Simulation summary

Q: What does r²SCAN give for the Ca-Co-Ga compound CaCo3Ga2 (space group No. 191)?
A: The Ga quadrupolar coupling magnitude is 48.1 MHz and the Ga NQR frequency ν_NQR (highest line) is 24.0 MHz.

Task: estimate the WC result for the (110) facet of Co-Cu-In-Bi compound CoCuInBi (space group No. 26) (6.4-Å-thick slab).
Answer: vacuum work function 3.87 eV

Task: estimate the r²SCAN+rVV10 result for CsSiB2 (space group No. 139).
Answer: crystallographic density Dx 3.61 g/cm³, energy relative to competing phases 105 meV per atom and cohesive energy 4.54 eV/atom

Task: estimate the r²SCAN+rVV10 result for a WSi2 (001) [I4/mmm]/Cs2HgO2 (001) [I4/mmm] stack (remark: this method failed a lab check: work of separation).
Answer: ideal work of separation 0.30 J/m^2

Task: estimate the PBEsol result for Mn2Fe (space group C2/c).
Answer: volume 10.1 Å3/atom

Task: estimate the r²SCAN+SOC result for holes in lithium calcium antimonide LiCaSb (space group No. 62) (remark: The undoped crystal's own electrons and holes change the coefficient by 10 μV/K or more up to 10¹⁸ per cm³ at 900 K, and the second set's often at heavier doping and lower temperature too. Those values hang on the gap, and on giving electrons and holes the same relaxation time. r2SCAN usually makes a gap too narrow. HSE06 gives these bands a gap of 1.06 eV).
Answer: peak thermoelectric power factor per relaxation time at room temperature for a thermopower magnitude of 100 μV/K or more 2.4 ×10¹⁰ W/(m K² s)

Q: What does LDA give for the La-Fe-Sn compound LaFe2Sn (space group No. 194) (using the LaFe2Ge cell parameters)?
A: The net magnetization is 0.55 μB per atom.

Task: estimate the r²SCAN shifted to the HSE06 gap+SOC result for CaAgBiS3 (space group P21/m).
Answer: long-wavelength index of refraction 2.96, optical dielectric constant 8.78, optical constant n at 589 nm 3.56, birefringence Δn at long wavelengths 0.129, Δn at 589 nm 0.392 and threshold energy for direct absorption of 1 per micrometer 1.74 eV

Q: What does r²SCAN with HSE06 band edges give for Re on an α-Ga2O3 (0001) substrate (remark: this method failed its lab check)?
A: The barrier height ΦBn is 0.72 eV and the barrier height ΦBp is 3.90 eV.

Q: What does PBEsol give for Zn on the Cu site (Zn_Cu) in Pt-Au-Cu compound Pt2AuCu (space group No. 194) (25% Zn substitution)?
A: The density of states within about 0.4 eV of the Fermi energy is 0.577 states/eV per atom.

Q: What does r²SCAN+rVV10 give for RbBaPTe4 (space group P21/m)?
A: The average Bader volume per Rb atom is 30.2 Å³, the average Bader volume per Ba atom is 29.1 Å³, the average Bader volume per P atom is 19.6 Å³ and the average Bader volume per Te atom is 47.4 Å³.

Task: estimate the r²SCAN result for tellurium dioxide (space group No. 43) (under biaxial strain of +1% in the (001) plane).
Answer: volume 16.1 Å3/atom
Experiment gives unstrained TeO2 (P41212) a volume of 14.70 Å³/atom (diffraction).

Task: estimate the r²SCAN result for CaV4CoInSi (space group Cmcm).
Answer: crystallographic density Dx 5.47 g/cm³, energy relative to competing phases 55 meV per atom, cohesive energy 4.46 eV/atom and N(EF) 0.73 per eV per atom

Task: estimate the r²SCAN result for BaSrSn6 (space group P-6m2).
Answer: Sr quadrupolar coupling magnitude 9.86 MHz and Sr NQR frequency ν_NQR (highest line) 1.64 MHz

Q: What does r²SCAN-L give for the Ti-Cu-Al compound TiCu2Al (space group No. 194) (remark: doubtful: it includes the strain energy of another functional's geometry)?
A: The E_form is -0.25 eV/atom.

Task: estimate the r²SCAN+U result for the potassium magnesium plutonium oxide K4MgPu3O12 (space group No. 229).
Answer: E_form -2.54 eV/atom